Computed values

Q: What does r²SCAN give for interstitial F at the GeO2/Ge(001) interface (impurity sheet density 0.78×10¹⁴ cm⁻²) (remark: a nearly equal site gives another shift; an idealized interface; this method failed its lab check)?
A: The segregation energy from bulk Ge is -0.74 eV.

Task: estimate the r²SCAN result for MgZnW2N4 [P-3m1, No. 164].
Answer: bulk modulus divided by modulus of rigidity 1.84, longitudinal wave speed cL 6.70 km/s, transverse elastic wave velocity vt 3.76 km/s, average acoustic velocity 4.19 km/s, Debye temperature (ΘD) 584 K and glass limit of κ_lat 1.7 W/(m·K)

Task: estimate the HSE06 result for SrMnS2 [P2_1/c, No. 14].
Answer: computed bandgap energy 3.23 eV

Task: estimate the r2SCAN+rVV10 with HSE06 band edges result for ZnF2(100) with a hexagonal La(0001) overlayer (remark: this method failed a lab check: a barrier's change between two metals on one substrate).
Answer: n-SBH 0.0808 eV and p-SBH 6.07 eV

Task: estimate the r²SCAN result for NaSr4Sb3O12 [P21/c].
Answer: cV(298 K) 0.429 J/g·K

Task: estimate the r2SCAN+U shifted to the HSE06 gap result for Na2UV2O6 [C2/m, No. 12].
Answer: computed absorption onset relative to the band gap 0.06 eV, direct-transition absorption onset at α = 10 × 10⁴ cm⁻¹ 1.03 eV and ideal solar cell efficiency for a 0.5 μm thick absorber with direct absorption only 27.7 %

Task: estimate the r2SCAN+rVV10 result for Cs2AgU3Se8 [Cm, No. 8].
Answer: band center ε_5f − EF of occupied U states -0.94 eV, Se 4p orbital occupancy per atom 4.5 and band center ε_4p − EF of occupied Se states -2.40 eV

Q: What does r2SCAN+rVV10 give for the (10-1) double perovskite Sr2LaBiO6 surface?
A: The surface formation energy is 1.14 J/m2.

Task: estimate the r2SCAN+U+rVV10 shifted to the HSE06 gap result for Fr2MnCl6 [Fm-3m, No. 225].
Answer: static index of refraction (electronic only) 1.93, high-frequency dielectric constant 3.71, RI at 589 nm 2.09, direct-transition absorption onset at α = 1 × 10⁴ cm⁻¹ 2.50 eV, computed absorption onset relative to the band gap 0.25 eV and direct-transition absorption onset at α = 10 × 10⁴ cm⁻¹ 2.66 eV

Task: estimate the HSE06 result for SrMnTi(PO4)3 [Cc].
Answer: computed minimum direct band gap 2.77 eV

Q: What does r²SCAN give for VN [I41md]?
A: The distance between the nearest vanadium and nitrogen atoms is 2.04 Å.

Task: estimate the r2SCAN + SOC result for Ag2GeTe2S [Cmc21] (remark: The undoped crystal's own electrons and holes change the coefficient by 10 μV/K or more up to 10¹⁸ per cm³ at 300 K, up to 10¹⁹ at 600 K and up to 10²⁰ at 900 K, and the second set's often at heavier doping and lower temperature too. Those values, of which some even have their sign reversed, hang on the gap, and on giving electrons and holes the same relaxation time. r2SCAN usually makes a gap too narrow. HSE06 gives these bands a gap of 0.62 eV).
Answer: Seebeck coefficient along a at zero doping and T = 600 K 11 μV K⁻¹, Seebeck coefficient along a at zero doping and T = 900 K 72 μV K⁻¹, Sb (undoped, 300 K) -320 μV K⁻¹, Sb (undoped, 600 K) -171 μV K⁻¹ and Sb (undoped, 900 K) -91 μV K⁻¹

Q: What does r²SCAN give for InGa5N5As [P3m1, No. 156]?
A: The atomic volume is 13.6 A^3/atom.

Task: estimate the r2SCAN+rVV10 result for cubic TaN(100) on top of LaSeF(0001).
Answer: shortest distance across the interface 2.68 Å and potential step due to the interface dipole -1.18 eV

Q: What does r²SCAN give for NbRuAs [F-43m]?
A: The mean Nb Bader volume is 14.5 Å^3, the mean Ru Bader volume is 18.1 Å^3 and the mean As Bader volume is 19.6 Å^3.

Task: estimate the r2SCAN + SOC result for electrons in the conduction band of CuInZrSe3 [Cmcm, No. 63] (remark: The undoped crystal's own electrons and holes change the coefficient by 10 μV/K or more up to 10¹⁹ per cm³ at 600 K and up to 10²⁰ at 900 K, and the second set's often at heavier doping and lower temperature too. Those values hang on the gap, and on giving electrons and holes the same relaxation time. r2SCAN usually makes a gap too narrow. HSE06 gives these bands a gap of 0.78 eV).
Answer: S at carrier concentration 1e+18 cm⁻³ and T = 600 K -185 μV K⁻¹, S at carrier concentration 1e+19 cm⁻³ and T = 600 K -435 μV K⁻¹, S at carrier concentration 1e+20 cm⁻³ and T = 600 K -265 μV K⁻¹ and S at carrier concentration 1e+21 cm⁻³ and T = 600 K -81 μV K⁻¹

Task: estimate the r²SCAN result for Pd2Pt5Ga [Pbam, No. 55].
Answer: EFG asymmetry (Pd) 0.96, unsigned quadrupole coupling constant (QCC) of Pd 38.9 MHz, position of the highest-frequency peak in the palladium NQR spectrum 10.4 MHz, main component Vzz of the EFG tensor at Ga -2.67 ×10²¹ V/m² and EFG asymmetry (Ga) 0.59

Task: estimate the r²SCAN result for Y4Rh2Ga [R-3m, No. 166].
Answer: distance between the nearest yttrium and rhodium atoms 2.93 Å and distance between the nearest yttrium and gallium atoms 3.03 Å

Experiment gives TiBr4 (Pa-3) a volume of 35.67 Å³/atom (diffraction).
Task: estimate the BEEF-vdW result for TiBr4 [Pa-3, No. 205].
Answer: atomic volume 41.7 A^3/atom

Task: estimate the r²SCAN result for SmOF [R-3m, No. 166] (at T = 600 K).
Answer: percentage ratio of third-order to harmonic forces under classical thermal sampling 22, percentage of the inverse lifetime of heat-carrying phonons due to four-phonon collisions 10 and percentage of lattice thermal conductivity from wave-like tunnelling 10

Task: estimate the r2SCAN+rVV10 result for Tl2BaNb2O7 [C2/m, No. 12].
Answer: E_above_hull 0.0 meV per atom, cohesive energy per atom 5.94 eV per atom, density ρ 7.66 g cm⁻³ and formation energy E_f calculated with spin–orbit coupling (SOC) -2.544 eV per atom

Task: estimate the r²SCAN result for Ba2CuZrN3 [C2/m, No. 12].
Answer: atomic volume 21.2 A^3/atom

Q: What does r2SCAN+rVV10 with HSE06 band edges give for P4/mmm FePt(101) on P42/mnm MgH2(101) (remark: this method failed a lab check: a barrier's change between two metals on one substrate)?
A: The n-SBH is 2.24 eV and the p-SBH is 2.64 eV.

Q: What does r2SCAN+rVV10 give for Ba2In2Bi2As [C2/m, No. 12]?
A: The unsigned quadrupole coupling constant (QCC) of In is 59.7 MHz, the position of the highest-frequency peak in the indium NQR spectrum is 9.88 MHz, the main component Vzz of the EFG tensor at Bi is -83.5 ×10²¹ V/m², the EFG asymmetry (Bi) is 0.17, the unsigned quadrupole coupling constant (QCC) of Bi is 852 MHz and the position of the highest-frequency peak in the bismuth NQR spectrum is 142 MHz.